First-principles data

Experimentally, Be (P63/mmc) has a = 2.285, c = 3.585 Å (hexagonal). When beryllium (Be) in P63/mmc is calculated with r²SCAN0, the lattice constant a is 2.264 Å and the lattice constant c is 3.554 Å.
When Ag3Ni5 in Fmmm (uniaxially strained by -3.6% along [100]) is calculated with r²SCAN, the lattice constant a is 5.137 Å, the lattice constant b is 7.537 Å, the lattice constant c is 10.70 Å, the density is 9.898 g/cm³, the mean distance to the nearest neighbour is 2.520 Å and the shortest distance from Ni to its first shell of neighbours is 2.470 Å.
When Ge3Si in Pmma is calculated with r²SCAN, the lattice constant a is 3.969 Å, the lattice constant b is 3.969 Å, the lattice constant c is 11.20 Å, the density is 4.631 g/cm³ and the mean distance to the nearest neighbour is 2.418 Å.
We ran rVV10 on W4S7Te in P3m1 and found that its lattice constant a is 3.257 Å, its lattice constant c is 25.43 Å, its density is 7.728 g/cm³ and its mean distance to the nearest neighbour is 2.471 Å.
When GaTi2C (P63/mmc) is measured, a = 3.07, c = 13.52 Å (MAX phase). When GaTi2C MAX phase is calculated with r²SCAN, the lattice constant a is 3.068 Å and the lattice constant c is 13.35 Å.
We ran r²SCAN on Pd3Sc2Y in P4/mmm ((001) biaxial strain, ε = -1.6%) and found that its lattice constant a is 3.290 Å, its lattice constant c is 10.37 Å, its density is 7.368 g/cm³, its mean distance to the nearest neighbour is 2.850 Å, its shortest distance from Pd to its first shell of neighbours is 2.799 Å and its longest distance from Pd to its first shell of neighbours is 3.290 Å.
We ran r²SCAN on nitrogen replacing carbon (site 1 of 6) in MoTiSiC3 in P3m1 (1 of 18 replaced) and found that its lattice constant a is 3.218 Å, its lattice constant c is 16.01 Å, its mean distance from the doped site to its 4 nearest neighbours is 1.932 Å and its change in volume per atom is -1.086 %.
When Al4Zr8CN3 in P-3m1 is calculated with r²SCAN, the lattice constant a is 3.265 Å and the lattice constant c is 28.84 Å.
We ran r²SCAN on NbTiSc2Ge2 in P-4m2 and found that its lattice constant a is 3.910 Å, its lattice constant c is 7.349 Å, its density is 5.556 g/cm³, its mean distance to the nearest neighbour is 2.783 Å and its shortest distance between two atoms is 2.760 Å.
We ran r²SCAN on Sc4RhPdGa2 in R-3m and found that its lattice constant a is 4.673 Å and its lattice constant c is 22.88 Å.
In the lab, Cd4As2Br3 (Pa-3) shows a = 12.625 Å (150 K, diffraction). We ran r²SCAN+rVV10 on Cd4As2Br3 in Pa-3 and found that its lattice constant a is 12.620 Å.
In the lab, NiS2 (Pa-3) shows a = 5.679 Å (vaesite, pyrite type). When vaesite (nickel disulfide) is calculated with vdW-DF3-opt2, the lattice constant a is 5.591 Å.
When Ni3VTi2 in R-3m (uniaxially strained by +1% along [1-100]) is calculated with r²SCAN, the lattice constant a is 4.858 Å, the lattice constant c is 11.47 Å, the density is 6.898 g/cm³, the mean distance to the nearest neighbour is 2.486 Å, the shortest distance from Ni to its first shell of neighbours is 2.368 Å and the longest distance from Ni to its first shell of neighbours is 2.429 Å.
We ran r²SCAN on Ga4CuPt3Ca2 in P-4m2 and found that its lattice constant a is 4.248 Å and its lattice constant c is 10.28 Å.
When N substituting for O (site 7 of 7) in CsHS2O7 in P-1 (1 in 28) is calculated with HSE06, the lattice constant a is 5.465 Å, the lattice constant b is 8.111 Å, the lattice constant c is 9.233 Å, the mean distance from the doped site to its 2 nearest neighbours is 1.664 Å and the change in volume per atom is 0.998 %.
When cadmium replacing manganese in Al2Ni2PtCoMn2 in P-4m2 (1 of 8 replaced) is calculated with PBEsol, the lattice constant a is 3.901 Å, the lattice constant c is 6.519 Å, the mean distance from the doped site to its 12 nearest neighbours is 2.678 Å and the change in volume per atom is 1.559 %.
When GePb2Si2C4Sn in P1 is calculated with HSE06, the lattice constant a is 5.090 Å, the lattice constant b is 6.033 Å, the lattice constant c is 6.185 Å, the density is 7.379 g/cm³, the mean distance to the nearest neighbour is 2.048 Å and the shortest distance from Sn to its first shell of neighbours is 2.192 Å.
When platinum trifluoride (PtF3) in P321 is calculated with r²SCAN, the lattice constant a is 5.531 Å, the lattice constant c is 7.279 Å, the density is 6.511 g/cm³ and the mean distance to the nearest neighbour is 2.024 Å.
In the lab, LuNi2B2C (I4/mmm) shows a = 3.463 Å (298 K). We ran PBE on lutetium nickel borocarbide (LuNi2B2C) in I4/mmm and found that its lattice constant a is 3.470 Å and its lattice constant c is 10.558 Å.
We ran r²SCAN+D3(BJ) on Hf2SSe3 in Pm and found that its lattice constant a is 6.151 Å, its lattice constant b is 3.720 Å, its lattice constant c is 6.441 Å, its density is 7.053 g/cm³, its mean distance to the nearest neighbour is 2.603 Å and its β of the conventional cell is 90.12 °.
We ran HSE06+D3 on HgTeSe2 in C2/m and found that its lattice constant a is 7.994 Å, its lattice constant b is 3.962 Å, its lattice constant c is 7.423 Å, its density is 7.242 g/cm³, its mean distance to the nearest neighbour is 2.584 Å and its mean distance from Se to its 3 nearest neighbours is 2.701 Å.
When Si3C in R3m (P = 7.5 GPa) is calculated with r²SCAN (remark: doubtful: the k-mesh, or the interpolation on it, may be too coarse), the lattice constant a is 3.264 Å, the lattice constant c is 17.72 Å, the density is 2.934 g/cm³ and the change in volume is -7.394 %.
When substitutional germanium (6-fold site) in α-boron (1 of 48 replaced) is calculated with r²SCAN, the lattice constant a is 4.951 Å, the lattice constant c is 12.72 Å, the mean distance from the doped site to its 6 nearest neighbours is 2.008 Å and the change in volume per atom is 3.276 %.
When CsSbSe2 in P21/c is calculated with r²SCAN+D3, the lattice constant a is 7.633 Å, the lattice constant b is 10.200 Å, the lattice constant c is 7.470 Å and the cell angle β is 102.56 degrees.